Computed values

## ordered Sc0.75Al0.25N (space group R-3m, no. 166), (0001)-plane biaxial strain: +2%, cell clamped out of plane
GGA-PBEsol results
mean NN distance: 2.204 angstrom
minimum first-shell distance around Sc: 2.235 angstrom
first-shell Sc bond distance (max.): 2.241 angstrom

## CdSnO3 (space group Pnma)
TASK results
calculated direct gap Eg,dir: 2.425 eV
measured: optical gap 3.0 eV (at an unstated temperature)

## La2Pd4AuAl3 (space group P-4m2, no. 115)
r²SCAN results
ε1 at 633 nm: -6.8
imaginary dielectric function ε2(633 nm): 11

## Ru2CoCu (space group R-3m, no. 166)
LDA results
electronic DOS in a window of about ±0.2 eV centered on the Fermi energy: 1.192 states/eV per atom
Fermi-surface average of vF: 3.464 10⁵ m/s
maximum local spin moment: 0.000 μ_B

## (01-1)-oriented SrCaCu(PO4)2 surface (space group P-1, no. 2), terminated by O over O and CuO2, from the bulk band edges
HSE results
surface IP: 7.52 eV

## (110)-oriented K2NiF4-type Ca2GeO4 surface, terminated by half a plane of O over Ca2GeO2, from the bulk band edges
HSE results
surface IP: 7.25 eV

## CaGaSn (space group P63/mmc, no. 194)
r2SCAN with spin–orbit coupling results
remark: The undoped crystal's own electrons and holes change the coefficient by 10 μV/K or more up to 10²⁰ per cm³ at 300 K, up to 10²⁰ at 600 K and up to 10²¹ at 900 K, and the second set's often at heavier doping and lower temperature too. Those values, of which some even have their sign reversed, hang on the overlap, and on giving electrons and holes the same relaxation time. r2SCAN can close a real gap. HSE06 gives these bands no gap
undoped electrical conductivity over relaxation time at 600 K: 61 ×10¹⁸ per Ω m s
undoped electrical conductivity over relaxation time at 900 K: 63 ×10¹⁸ per Ω m s

## Ni2Pd3Cu3 (space group Immm)
r2SCAN with spin–orbit coupling results
orbital contribution to the Ni magnetic moment with spins oriented along the a axis: 0.069 μ_B
Ni orbital magnetic moment (spin quantization axis along b): 0.080 μ_B

## Y3MnInS7 (space group P63, no. 173)
r²SCAN results
average QTAIM charge of Y: 2.06 e
average QTAIM charge of Mn: 1.21 e
average QTAIM charge of In: 1.35 e
average QTAIM charge of S: -1.25 e

## C10H12Cl2CuN4O2 (space group P-1, no. 2)
r2SCAN+rVV10 results
E above hull: 283 meV per atom
crystal binding energy relative to isolated atoms: 4.62 eV per atom
crystallographic density Dx: 1.93 g/cm³

## LaAgZnGa2 (space group I-4m2, no. 119)
HSE results
heat of formation: -0.53 eV per atom

## MgCdHg2Se4 (space group P-1, no. 2), (010)-plane biaxial strain: -2.4%
LC-ωPBE results
calculated direct gap Eg,dir: 6.655 eV

## Ba2CrTaSe6 (space group C2/m, no. 12)
r2SCAN+rVV10 shifted to the HSE06 gap results
long-wavelength refractive index: 3.36
high-frequency relative permittivity: 11.3
n at 589 nm: 3.94
Δn (long-wavelength limit): 0.175
optical birefringence at 589 nm: 1.077
absorption threshold for vertical transitions at α = 1 μm⁻¹: 1.30 eV

## CsAcO2 (space group R-3m)
HSE results
calculated VBM–CBM gap: 3.76 eV

## K2SO4 (space group I4/mmm)
GGA-PBEsol results
heat of formation: -1.10 eV per atom
measured: K2SO4 (Pnma): formation enthalpy -1434 kJ/mol, or -2.123 eV/atom (298 K)

## MgAg2Al (space group Fm-3m, no. 225)
r²SCAN results
mean Mg Bader volume: 5.7 Å^3
mean Ag Bader volume: 24.1 Å^3
mean Al Bader volume: 13.5 Å^3

## CsHg2Br5 (space group P21/m, no. 11)
r2SCAN+rVV10 results
elastic modulus c44: 4.2 GPa
elastic modulus c55: 5.8 GPa
elastic modulus c66: 5.7 GPa
elastic modulus c15: -0.9 GPa
elastic modulus c25: -0.7 GPa
elastic modulus c35: -1.7 GPa

## C12H13NO (space group P21, no. 4)
HSE results
calculated VBM–CBM gap: 2.77 eV

## NbMoN (space group P4/nmm, no. 129)
MACE-MPA-0 (machine-learned potential) results
Voigt–Reuss–Hill shear modulus: 97.64 GPa
E_Hill: 262.0 GPa
c11: 401.4 GPa
c12: 252.1 GPa
c13: 184.7 GPa
c33: 438.0 GPa

## CuZn2Ta2O8 (space group C2/c, no. 15)
r2SCAN+U results
unsigned on-site spin magnetic moment (Cu, w/ SOC): 0.75 μ_B
total ms (with SOC): 1.00 μB per formula unit

## monoclinic Ga2S3 (space group Cc)
r²SCAN results
modulus of elasticity in shear: 26.8 GPa
Young's modulus of elasticity: 65.6 GPa
Poisson ratio: 0.22
crystallographic density Dx: 3.58 g/cm³
bulk modulus: 38.8 GPa
A^U: 1.0
measured: density 3.7 g/cm³ (monoclinic, 298 K), bulk modulus 49 GPa (powder, high-pressure X-ray diffraction data of Lai et al.)

## Ba2InSbO6 (space group Fm-3m), at 300 K
r²SCAN results
κph: 5.2 W/m-K
phonon thermal conductivity of the isotopically pure crystal: 5.2 W/m-K
phonon thermal conductivity for a grain size of 100 nm: 4.1 W/m-K
lattice heat diffusivity: 2.2 mm²/s
CV/V: 2.40 MJ/(m³ K)
anharmonic phonon linewidth as a percentage of phonon frequency (weighted by heat capacity): 2.7

## Nd3PS3 (space group R3c), no spin
r²SCAN results
cell volume per atom: 23.0 Å³ per atom

## ZnIn2SeS3 (space group P1, no. 1)
r2SCAN+rVV10 shifted to the HSE06 gap results
calculated absorption onset relative to the band gap: 0.10 eV
absorption threshold for vertical transitions at α = 10 μm⁻¹: 3.45 eV
absorption coefficient at 589 nm from direct transitions: 0.00 per μm
theoretical maximum power conversion efficiency of a 0.5 μm thick solar cell from direct absorption: 13.0 %

## (001)-oriented Fe8Sn surface (space group I4/mmm, no. 139), d_slab = 7.1 Å
HISS results
remark: doubtful: it includes the strain energy of another functional's geometry
E_surf: -0.57 J/m2

## Zn3MnSe4 (space group I-42m, no. 121)
r²SCAN results
cell volume per atom: 23.4 Å³ per atom

## Au2P2Se6 (space group C2/m, no. 12)
r2SCAN+rVV10 results
reflectance at 450 nm: 27 %
reflectance at 550 nm: 30 %
reflectance at 633 nm: 26 %
reflectance at 650 nm: 26 %

## Ca3Mg2Fe(CO3)6 (space group P-1)
r2SCAN+U results
electron mass 3° off the [110] direction: 6.9 mₑ
electron mass 11° off the [1−10] direction: 29 mₑ

## Cu4TiS4 (space group I-42m, no. 121)
r²SCAN results
pressure coefficient of the highest-frequency mode: 6.8 cm-1/GPa
Grüneisen constant of the highest-frequency vibration: 1.28
minimum phonon Gruneisen parameter with a low-frequency cutoff of 50 cm-1: -0.8
volumetric elastic modulus: 84 GPa

## C24H24N10O8Zn (space group P-1)
r2SCAN+rVV10 results
electron DOS effective mass: 2.5 mₑ
effective density of states at the conduction band edge at 300 K: 9.8e+19 cm⁻³
energy of the next conduction band above the lowest one: 0.29 eV
hole effective mass mp*: 15 mₑ
valence-band density-of-states effective mass: 11 mₑ
effective density of states in the valence band at 300 K: 9.2e+20 cm⁻³

## InGaZnO4 (space group P2/m), F on O's site next to N on O's site, an ordered alloy
HSE results
total magnetisation (charge state +3): 1 μ_B
total magnetisation (charge state +1): 1 μ_B
total magnetisation (charge state 0): 0 μ_B

## BaAg2S2 (space group P-3m1, no. 164), Ag vacancy (VAg)
r2SCAN with HSE06 band edges results
E(0/-1) - E_VBM: 0.04 eV
E_CBM - E(0/-1): 1.92 eV